Simulation summary

- Pt2Cu5Ag (I4/mmm): HSE06 hybrid DFT calculated Eg 0.00 eV
- CuPtSn8 (C222): HISS calculated Eg 0.00 eV
- K3Na5Cl8 (R-3m): HSE06 hybrid DFT calculated Eg 6.45 eV
- In5As3Se3 (Cm): G0W0 with spin-orbit coupling calculated Eg 1.19 eV
- NaLiZnSnSe4 (Pc), on the lattice of NaLiZnGeSe4: HSE06 hybrid DFT calculated Eg 2.57 eV
- Fe2Pd9Sn (P4/mmm): r2SCAN meta-GGA calculated Eg 0.00 eV
- InCrVF6 (P312): HSE06 hybrid DFT calculated Eg 2.37 eV
- triclinic C18H12N4 (P-1), at 1.5 gigapascals: HSE06+D3 calculated Eg 2.16 eV
- orthorhombic CsCdInF6 (Imma): r2SCAN meta-GGA calculated Eg 4.11 eV
- monoclinic C5H4O3 (P2_1/c), at 8 gigapascals: HSE06+D3 calculated Eg 4.18 eV
- tetragonal Sn5SeS4 (I4/mmm): r²SCAN+rVV10 calculated Eg 0.00 eV [experimental value: SnS0.8Se0.2 (alloy, orthorhombic, Pnma): smallest direct gap = 1.2 eV (film, UV-Vis transmission)]
- orthorhombic Fr2CsH3 (Cmcm): HSE06 hybrid DFT calculated Eg 3.11 eV
- tetragonal TaNb2Si2 (P4/mbm): DFT-LDA calculated Eg 0.00 eV
- monoclinic FrKSnS3 (C2/m): r²SCAN+rVV10 calculated Eg 2.67 eV
- CuNi2S4 (Cmmm): HSE06 hybrid DFT calculated Eg 0.00 eV
- Cs2LiAlSb2 (Ibam): HSE06 hybrid DFT calculated Eg 1.61 eV
- rhombohedral Cu6Te3S (R3c): r²SCAN+rVV10 calculated Eg 0.00 eV
- monoclinic InGa3O6 (Cm): HSE06 hybrid DFT calculated Eg 3.72 eV [experimental value: (In0.25Ga0.75)2O3 (alloy): band gap = 4.55 eV (film)]
- Ba2CoAgC (P4/mmm), at 1.5 GPa: HSE12s+SOC calculated Eg 0.00 eV
- tetragonal Cu2MnGaSe4 (I-42m): HSE06 hybrid DFT calculated Eg 0.00 eV
- tetragonal SrLa2AlC (P4/mmm), constrained to the SrLa2AlO lattice: DFT (PBEsol) calculated Eg 0.00 eV
- orthorhombic Cs3Sm7Te12 (Pmn2_1): HSEsol (remark: 4f levels left out) calculated Eg 1.29 eV
- SbO(PO4) (P212121): HSE06 hybrid DFT calculated Eg 4.65 eV
- Ag2ZnSiSSe3 (Cm): GW (G0W0 from r²SCAN) calculated Eg 1.92 eV
- orthorhombic Mg2Cd2S3Se (Cmm2): B1WC calculated Eg 2.83 eV
- ZnBeO2 (Pna21): HSE06 hybrid DFT calculated Eg 4.79 eV
- Hg2NiTeO6 (R-3): HSE06 hybrid DFT calculated Eg 1.83 eV
- NaMn2(PO4)(P2O7) (C2/c): HSE06 hybrid DFT calculated Eg 2.95 eV
- Y2AuMg (Fm-3m): DFT-LDA calculated Eg 0.00 eV
- orthorhombic InAl4Sb5 (Imm2): mTASK calculated Eg 1.99 eV
- tetragonal TiGeTe (P4/nmm), constrained to the HfGeTe lattice: HSE06 hybrid DFT calculated Eg 0.00 eV
- orthorhombic BaSrRhAs (Amm2): r²SCAN+rVV10 calculated Eg 0.00 eV